## Ca2Pd6Ge in C2/m
r²SCAN results
elastic modulus c11: 166 GPa
elastic modulus c12: 80.0 GPa
elastic modulus c13: 88.5 GPa
elastic modulus c22: 175 GPa
elastic modulus c23: 93.4 GPa
elastic modulus c33: 153 GPa

## PdPtS2(1 0 1) in Pmmm
r²SCAN results
E_vac − E_VBM: 5.61 eV

## MnTaVO6 in P-31c
r2SCAN+U results
Mn-site Vzz: 0.156 ×10²¹ V/m²
EFG asymmetry parameter η at the Mn site: 0.00
magnitude of the Mn quadrupole coupling constant: 1.25 MHz
maximum manganese nuclear quadrupole resonance (NQR) frequency: 0.374 MHz
Ta-site Vzz: 13.7 ×10²¹ V/m²
EFG asymmetry parameter η at the Ta site: 0.00

## Mn2FePt in I-4m2
r²SCAN results
reflection dip wavelength λ_dip: 670 nm
R at the reflectance dip: 51 %

## Bi6MoO12 in R-3
r²SCAN results
elastic modulus c11: 103 GPa
elastic modulus c12: 46.0 GPa
elastic modulus c13: 36.3 GPa
elastic modulus c33: 189 GPa
elastic modulus c44: 25.7 GPa
elastic modulus c14: 14.9 GPa

## Fr2KLuCl6 in Fm-3m
r2SCAN+rVV10 results
conduction-band effective mass: 0.38 m0

## γ-eucryptite (LiAlSiO4)
r²SCAN results
remark: signs depend on the cell's orientation
linear electrooptic coefficient r33 (electronic only): 0.15 pm/V
linear electrooptic coefficient r13 (electronic only): -0.08 pm/V
linear electrooptic coefficient r31 (electronic only): 0.08 pm/V
linear electrooptic coefficient r51 (electronic only): -0.08 pm/V
linear electrooptic coefficient r62 (electronic only): 0.05 pm/V
linear electrooptic coefficient r53 (electronic only): 0.08 pm/V

## Ti2Ge3Si in C2, H_i center
r²SCAN results
change in total cell magnetisation on addition of one hydrogen atom: 0.00 μ_B

## AgIrSbO6 in P-31c
HSE06 results
optical dielectric constant: 12.3
refr. index: 3.51
double refraction: 0.407
below-gap reflectance: 0.309
electronic polarizability αe: 21.5 Å³ per formula unit

## Si2GeSn in R3m, neutral Si vacancy (next to 4 Ge), 32-atom cell
PBEsol results
electronic density of states near the Fermi level (within about 0.4 eV): 0.145 states/eV per atom

## Fe3IBr7 in P1
r2SCAN+U+rVV10 results
formation energy: -0.62 eV atom⁻¹

## Ba5Au6 in Cmmm
r²SCAN results
average Bader volume of Ba: 29.5 Å³
average Bader volume of Au: 35.1 Å³

## RbNaTl2BrCl3 in Pm
PBEsol results
minimum optical phonon frequency ω_min at the Γ point (imaginary modes negative): 26.09 1/cm
orientationally averaged electronic relative permittivity εr,∞: 3.390
long-wavelength index of refraction (isotropic average): 1.841

## SiPN3 in P2_1, conduction electrons
HSE06 + SOC results
absolute Seebeck coefficient S(T = 600 K) at doping level N = 1e+18 cm⁻³: -676 μV K⁻¹
absolute Seebeck coefficient S(T = 600 K) at doping level N = 1e+19 cm⁻³: -478 μV K⁻¹
absolute Seebeck coefficient S(T = 600 K) at doping level N = 1e+20 cm⁻³: -283 μV K⁻¹
absolute Seebeck coefficient S(T = 600 K) at doping level N = 1e+21 cm⁻³: -125 μV K⁻¹

## Pd2PTe2 in P6_3/mmc
r2SCAN+rVV10 results
interband contribution to ε2 at 3 eV: 9.5
interband contribution to ε2 at 5 eV: 5.0

## In8As7Sb in P-4m2
HSE06 results
atomic volume: 29.1 A^3/atom

## Na2BiAuCl6 in P1
r2SCAN+rVV10 results
Bi-site Vzz: -8.38 ×10²¹ V/m²
magnitude of the Bi quadrupole coupling constant: 85.5 MHz
maximum bismuth nuclear quadrupole resonance (NQR) frequency: 14.2 MHz

## YLu in P-3m1, 2 + 2 superlattice
MACE-MPA-0 (machine-learned potential) results
bulk elastic modulus: 50 GPa

## ZrCu2Ga in Fm-3m, (110) surface, 4.3 Å film
r²SCAN results
computed energy band gap: 0.00 eV

## Ba2YAg5Se6 in C2/m
r2SCAN+rVV10 shifted to the HSE06 gap results
static index of refraction (electronic only): 2.66
optical dielectric constant: 7.07
refractive index at 589 nm: 2.97
birefringence in the long-wavelength limit: 0.100
optical birefringence at 589 nm: 0.072
direct absorption onset at α = 1 μm⁻¹: 2.24 eV

## Cs2YbMgBi2 in P-4m2
r2SCAN+rVV10 results
ΔE_hull: 0.0 meV per atom
cohesive energy: 2.54 eV atom⁻¹
crystal density: 6.03 g/cc
DFT+SOC formation energy: -0.730 eV atom⁻¹

## rutile germania in P4_2/mnm
PBEsol results
atomic volume: 9.4 A^3/atom
measured: volume 9.20 Å³/atom (diffraction)

## C10H8N2O6V2Zn in P-1
r2SCAN+rVV10 shifted to the HSE06 gap results
static index of refraction (electronic only): 1.97
optical dielectric constant: 3.87
refractive index at 589 nm: 2.05
birefringence in the long-wavelength limit: 0.369
optical birefringence at 589 nm: 0.431
Abbe number (νd): 16

## Sb2OTe2 in C2/m
r2SCAN+rVV10 results
ΔE_hull: 50 meV per atom
cohesive energy: 3.21 eV atom⁻¹
crystal density: 6.17 g/cc
DFT+SOC formation energy: -0.507 eV atom⁻¹